First-principles data

compound & space group & case & method & remark & result & experiment \\
\hline
sodium chromium selenide (NaCrSe$_{2}$) & R$\bar{3}$m, #166 & - & WC & - & energy of formation -0.8 eV per atom & - \\
InGa$_{3}$P$_{2}$Sb$_{2}$ & R3m, #160 & applied [11$\bar{2}$0]–[1$\bar{1}$00] shear of +3% & r2SCAN meta-GGA & - & lowest optical phonon at the zone centre (negative if imaginary) 31.64 cm⁻¹ & - \\
Cs(NH$_{3}$)OH & P2$_{1}$/c, #14 & (001) surface plane, top layer H (out of CsH$_{2}$), then H, N, half a plane of H, N, H, Cs, half a plane of H, H, CsH (out of CsH$_{2}$) and H, from the bulk band edges & HSE06 hybrid DFT & - & surface electron affinity -0.7 eV & - \\
Sc$_{2}$Mg$_{3}$Co$_{2}$ intermetallic & Cmmm, #65 & - & r2SCAN meta-GGA & - & Neel temperature 476 K; mean field temperature 756 K; Curie Weiss temperature 721 K; magnon bandwidth 937 meV & - \\
Ca2ZnP2 & Cmc21 & - & r2SCAN meta-GGA & - & vibrational free energy (50 K) 36 meV/atom; vibrational free energy (100 K) 34 meV/atom; vibrational free energy (200 K) 18 meV/atom; vibrational free energy (298 K) -7 meV/atom; vibrational free energy (600 K) -128 meV/atom; vibrational free energy (1000 K) -348 meV/atom & - \\
IrAsS$_{4}$ & C2/m, #12 & free carriers (electrons) & r²SCAN + SOC & The undoped crystal's own electrons and holes change the coefficient by 10 μV/K or more up to 10¹⁹ per cm³ at 600 K and up to 10¹⁹ at 900 K, and the second set's often at heavier doping and lower temperature too. Those values hang on the gap, and on giving electrons and holes the same relaxation time. r2SCAN usually makes a gap too narrow. HSE06 gives these bands a gap of 0.91 eV & highest power factor over relaxation time (with a coefficient of at least 100 microvolt per K, 300 K) 2.8 ×10¹⁰ W/(m K² s); highest power factor over relaxation time (with a coefficient of at least 100 microvolt per K, 600 K) 9.1 ×10¹⁰ W/(m K² s); highest power factor over relaxation time (with a coefficient of at least 100 microvolt per K, 900 K) 28 ×10¹⁰ W/(m K² s) & - \\
C$_{26}$H$_{32}$B$_{2}$N$_{2}$P$_{2}$ & P$\bar{1}$, #2 & - & r²SCAN+rVV10 & - & mean Bader charge (C) -0.09 e; mean Bader charge (H) -0.06 e; mean Bader charge (B) 1.72 e; mean Bader charge (P) 1.64 e; mean Bader charge (N) -1.31 e & - \\
TiTeS & P3m1 & - & r²SCAN+rVV10 & - & energy of formation -1.2 eV per atom & - \\
HfPtPdAg & I-4m2 & - & HSE06 hybrid DFT & without LO-TO splitting & top optical phonon 178 cm⁻¹ & - \\
strontium calcium bismuth oxide (SrCaBi$_{4}$O$_{8}$) & Cm, #8 & - & r²SCAN+D3(BJ) & - & volume 17 Å³ per atom & - \\
Sc$_{4}$FeGa$_{12}$ intermetallic & Im$\bar{3}$m, #229 & - & r2SCAN meta-GGA & - & absorption of a small sphere in water (400 to 700 nm) 13 μm²/μm³; absorption of a small sphere in water (700 to 1350 nm) 3.9 μm²/μm³ & - \\
MgCdS2 & P-4m2 & - & GW (G₀W₀@r²SCAN) & - & calculated band gap 3.5 eV & - \\
lithium hexafluoromanganate(IV) & P$\bar{3}$m1, #164 & - & r²SCAN+U & - & mean Bader charge (Li) 0.92 e; mean Bader charge (Mn) 2.29 e; mean Bader charge (F) -0.69 e & - \\
Mo$_{3}$Au$_{5}$ intermetallic & Cmmm, #65 & P = 6 GPa & HSE06 hybrid DFT & - & density of states within about 0.2 eV of the Fermi level 0.583 states/eV per atom & - \\
AgSnO₅As & No. 15 & Mn_Sn & r²SCAN with HSE06 band edges & further charges may be stable & zero phonon line (hole capture at charge -1) 1.38 eV & - \\
cadmium(II) chloride & R$\bar{3}$m, #166 & - & PBE0 & - & calculated band gap 5.9 eV & band gap 6.4 eV (single crystal, near-normal-incidence reflectance) \\
Mn$_{2}$CoPt$_{2}$Cu$_{3}$ intermetallic & Amm2, #38 & - & PBEsol+DMFT & - & largest lasting moment of a d shell in the paramagnet 3.864 μB; largest instantaneous moment of a d shell 3.968 μB & - \\
TiAg$_{2}$Al$_{3}$ intermetallic & Pm, #6 & - & HSE06 hybrid DFT & - & calculated band gap 0.0 eV & - \\
SbP$_{5}$ & P2$_{1}$/m, #11 & - & r2SCAN meta-GGA & - & calculated band gap 0.0 eV & - \\
scandium palladium aluminum silicide (Sc$_{3}$Pd$_{2}$Al$_{3}$Si) & P$\bar{6}$2m, #189 & - & r2SCAN meta-GGA & - & energy of formation -0.8 eV per atom & - \\
Cu$_{2}$In intermetallic & Fd$\bar{3}$m, #227 & - & WC & doubtful: the average over energy may be far from the value at the Fermi level itself, and can even change the other way & density of states within about 0.2 eV of the Fermi level 0.240 states/eV per atom & - \\
Ca2LaCu2Zn2Si4 & Immm & - & r2SCAN meta-GGA & - & elastic constant (C11) 173 GPa; elastic constant (C12) 38.2 GPa; elastic constant (C13) 52.1 GPa; elastic constant (C22) 131 GPa; elastic constant (C23) 42.9 GPa; elastic constant (C33) 161 GPa & - \\
SrP$_{8}$N$_{14}$ & Cmcm, #63 & - & r2SCAN meta-GGA & - & elastic constant (C44) 55.6 GPa; elastic constant (C55) 54.2 GPa; elastic constant (C66) 100 GPa & - \\
YbMgNiH4 & P213 & - & r2SCAN meta-GGA & - & static permittivity 42 & - \\
rock-salt LiCl & Fm-3m & on the r2SCAN structure & HSE06 hybrid DFT & - & calculated band gap 7.8 eV & band gap 9.5 eV (rock-salt, approximate) \\
Rb$_{3}$TaTeSe$_{3}$ & R3m, #160 & - & r²SCAN+rVV10 & - & quadrupole coupling size (Ta) 266 MHz; highest NQR line (Ta) 56.9 MHz; field gradient Vzz (Te) 11.6 ×10²¹ V/m²; field gradient's asymmetry (Te) 0.00; field gradient Vzz (Se) 3.23 ×10²¹ V/m²; field gradient's asymmetry (Se) 0.18 & - \\
YScInGa & P4mm & - & r2SCAN meta-GGA & - & energy of formation -0.6 eV per atom & - \\
Na4HgP2 & R-3m & Na vacancy, site 6c at 0 0 0.4, in the growth that favours it most & r²SCAN+rVV10 with HSE06 band edges & further charges may be stable & formation energy with Fermi level at valence band top (charge 0) 1.20 eV; formation energy with Fermi level at valence band top (charge -1) 1.93 eV & - \\
calcium rhodium oxide (Ca$_{2}$RhO$_{3}$) & Immm, #71 & - & r2SCAN meta-GGA & - & permittivity at 633 nm (ε1) 2.8; permittivity at 633 nm (ε2) 0.53 & - \\
Y2BiSe & R-3m & - & r²SCAN+rVV10 & - & elastic constant (C11) 123 GPa; elastic constant (C12) 34.3 GPa; elastic constant (C13) 54.3 GPa; elastic constant (C33) 110 GPa; elastic constant (C44) 61.6 GPa; elastic constant (C14) 22.4 GPa & - \\
ScFeIrRh intermetallic & F$\bar{4}$3m, #216 & (110) surface plane, film thickness 8.7 Å & BEEF-vdW & - & density of states within about 0.2 eV of the Fermi level 0.647 states/eV per atom; spin polarisation near the Fermi level -19.01 %; largest spin moment on one atom 3.120 μB & - \\
platinum tin selenide (PtSnSe$_{4}$) & C2/m, #12 & free holes & HSE06 + SOC & - & Seebeck coefficient at 300 K (doping 1e+18 per cm³) 390 μV/K; Seebeck coefficient at 300 K (doping 1e+19 per cm³) 201 μV/K; Seebeck coefficient at 300 K (doping 1e+20 per cm³) 69 μV/K; Seebeck coefficient at 300 K (doping 1e+21 per cm³) 27 μV/K & - \\